Computed values

Mg$_{5}$Ga$_{2}$ (021) [Ibam, No. 72], Mg-terminated, with Mg and MgGa$_{2}$ beneath
functional: r²SCAN
workfunction: 3.85 eV

Pd$_{3}$Sb$_{2}$S$_{2}$ [I2$_{1}$3, No. 199]
functional: r²SCAN
ΔE$_{f}$: -0.36 eV/atom

WPd$_{12}$In$_{3}$ [P4/mmm, No. 123]
functional: r²SCAN
unscreened Drude ħω_p: 2.97 eV
unscreened plasma energy (minimum over polarisation directions): 1.69 eV
plasmonic quality factor −ε$_{1}$/ε$_{2}$ at 633 nm: 0.36
absorptance averaged over the solar spectrum in the opaque limit: 36 %
fraction of daylight transmitted by a 10-nm-thick film: 18 %
width of the hyperbolic frequency range: 0.00 eV

CsVCl6 [F-43m], (110) surface, 10.6 Å film
functional: HISS
E$_{vac}$ − E$_{CBM}$: 6.01 eV

Y2O3 [Pbca]
functional: r²SCAN
remark: without LO-TO splitting
ω$_{max}$(Γ): 606 cm^-1
measured: Y2O3 (Ia-3): highest zone-centre phonon = 592 cm⁻¹ (powder, Raman)

CaGaB$_{3}$O$_{7}$ [Cmme, No. 67], hole carriers
functional: r2SCAN + spin-orbit coupling
Seebeck coefficient at 300 K and a carrier concentration of 1e+18 cm⁻³: 589 uV/K
Seebeck coefficient at 300 K and a carrier concentration of 1e+19 cm⁻³: 393 uV/K
Seebeck coefficient at 300 K and a carrier concentration of 1e+20 cm⁻³: 219 uV/K
Seebeck coefficient at 300 K and a carrier concentration of 1e+21 cm⁻³: 114 uV/K

Ca4InO5 [I4/m], (110) surface, ending in half a plane of InO over CaO
functional: r²SCAN
change in distance of the outermost In atoms from the slab midplane on relaxation: 0.43 angstrom
change in distance of the outermost O atoms from the slab midplane on relaxation: -0.48 angstrom

Sr$_{2}$Zn$_{2}$O$_{2}$TeS [P3m1, No. 156]
functional: r²SCAN
bulk modulus B$_{0}$: 59 GPa

Sr$_{2}$Ga$_{3}$Sn [Fmmm, No. 69]
functional: r²SCAN
average interband dielectric loss factor ε″ over the 800–2500 nm band: 14

Li2MnSiO4 [Pc]
functional: HSE
maximum absolute local magnetic moment on Mn (atomic-sphere integration): 4.07 Bohr magnetons

Cu$_{2}$InGaTe$_{2}$Se$_{2}$ [C2, No. 5], hole carriers
functional: HSE06 + spin-orbit coupling
Seebeck coefficient at 900 K and a carrier concentration of 1e+18 cm⁻³: 577 uV/K
Seebeck coefficient at 900 K and a carrier concentration of 1e+19 cm⁻³: 424 uV/K
Seebeck coefficient at 900 K and a carrier concentration of 1e+20 cm⁻³: 245 uV/K
Seebeck coefficient at 900 K and a carrier concentration of 1e+21 cm⁻³: 112 uV/K

SnV$_{3}$S$_{6}$ [P6$_{3}$22, No. 182]
functional: HSE
maximum absolute local magnetic moment on V (atomic-sphere integration): 1.24 Bohr magnetons

MgPdC [P4$_{2}$/mmc, No. 131]
functional: r²SCAN
atomic volume: 14.2 Å³/atom

Zr6Rh5Zn [Immm]
functional: r²SCAN
ω$_{p}$: 3.30 eV
Fermi velocity v$_{F}$ (rms): 3.39 ×10⁵ m/s
bulk resistivity × electron mean free path: 16.3 ×10⁻¹⁶ Ω m²
minimum plasma frequency: 2.71 eV
maximum plasma frequency: 3.65 eV
resistivity–mean free path product along the best axis: 13.2 ×10⁻¹⁶ Ω m²

tetragonal MoSi$_{2}$ (101) on orthorhombic LaAsTe (001)
functional: r2SCAN+rVV10
smallest cross-interface atomic separation: 2.54 angstrom
interfacial dipole: 1.38 eV

In3AlAs4 [P-43m]
functional: HSE
net magnetization: 0.00 μB per atom

BaLa$_{2}$PdO$_{5}$ [P4/mbm, No. 127], K-on-Ba substitution (K$_{\mathrm{Ba}}$)
functional: r2SCAN with HSE06 band edges
remark: further charges may be stable
E(−1/0) - E$_{VBM}$: 0.65 eV
E$_{CBM}$ - E(−1/0): 3.62 eV

Gd(OH)$_{3}$ (12-30) [P6$_{3}$/m, No. 176]
functional: r²SCAN
specific surface energy: 0.44 J m⁻²

MgCu$_{14}$Si [Amm2, No. 38]
functional: r²SCAN
density of states at the Fermi level: 0.31 per eV per atom

Y$_{4}$AuGa$_{12}$ [Im-3m, No. 229]
functional: r²SCAN
bandwidth of hyperbolic dispersion: 0.00 eV
chroma √(a*² + b*²): 1
CIE 1976 lightness (L*): 85.6
color coordinate a*: -1
colour coordinate b*: 0.0
minimum plasma energy over polarizations: 4.08 eV

YSeO$_{3}$F (010) [P2$_{1}$/m, No. 11], 3.5 Å thick layer
functional: CHGNet 0.3.0 (machine-learned potential)
specific surface energy: 0.37 J m⁻²

ZnCd$_{4}$S$_{2}$Se$_{3}$ [R3m, No. 160], -2% biaxial strain parallel to (0001)
functional: Stillinger-Weber (force field)
lowest optical-branch frequency at the BZ center (negative for an imaginary mode): 43.95 cm^-1

PuVF$_{6}$ [P-1, No. 2]
functional: r2SCAN+U
atomic volume: 13.8 Å³/atom

BaMgSe$_{2}$ [Pnma, No. 62]
functional: r²SCAN
bulk modulus B$_{0}$: 38 GPa

NiRh$_{3}$Ga [Cmcm, No. 63]
functional: r²SCAN
Rh–Ga nearest-neighbor distance: 2.57 angstrom
Ni–Rh nearest-neighbor distance: 2.58 angstrom

CaInUCl$_{6}$ [P-31c, No. 163]
functional: r2SCAN+U
ΔE$_{f}$: -2.10 eV/atom

Hf4InAlC2 [P-6m2]
functional: r²SCAN
modulus of elasticity in shear: 107 GPa
E: 257 GPa
ν: 0.20
D$_{calc}$: 10.7 g/cm^3
bulk modulus −V(∂P/∂V): 142 GPa
universal anisotropy: 0.03

MnCo$_{5}$Al$_{6}$ [P4/mmm, No. 123]
functional: r²SCAN
maximum magnetic moment on an individual atom: 2.74 Bohr magnetons
volume magnetization μ$_{0M}$: 0.16 T
absolute value of the spin polarization at E$_{F}$: 5 %
magnetic energy difference ΔE = E$_{other}$ − E$_{FM}$ (lowest-energy other order): 5 meV per magnetic atom

SrYb$_{2}$O$_{4}$ [Pnma, No. 62]
functional: r²SCAN
bulk modulus B$_{0}$: 131 GPa

C8H24Cl6N2Re [Fm-3m]
functional: r2SCAN+rVV10
absolute local spin moment on Re including SOC: 1.79 Bohr magnetons
total spin moment (SOC included): 2.94 μB per formula unit

Cu$_{2}$CdGeTe$_{2}$S$_{2}$ [Fmm2, No. 42], n-type carriers
functional: r2SCAN + spin-orbit coupling
remark: The undoped crystal's own electrons and holes change the coefficient by 10 μV/K or more up to 10¹⁹ per cm³ at 600 K and up to 10¹⁹ at 900 K, and the second set's often at heavier doping and lower temperature too. Those values hang on the gap, and on giving electrons and holes the same relaxation time. r2SCAN usually makes a gap too narrow. HSE06 gives these bands a gap of 0.72 eV
Seebeck coefficient at 900 K and a carrier concentration of 1e+18 cm⁻³: -74 uV/K
Seebeck coefficient at 900 K and a carrier concentration of 1e+19 cm⁻³: -117 uV/K
Seebeck coefficient at 900 K and a carrier concentration of 1e+20 cm⁻³: -144 uV/K

Sr4V4O11 [C2], (001) surface
functional: r²SCAN
specific surface energy: 0.99 J m⁻²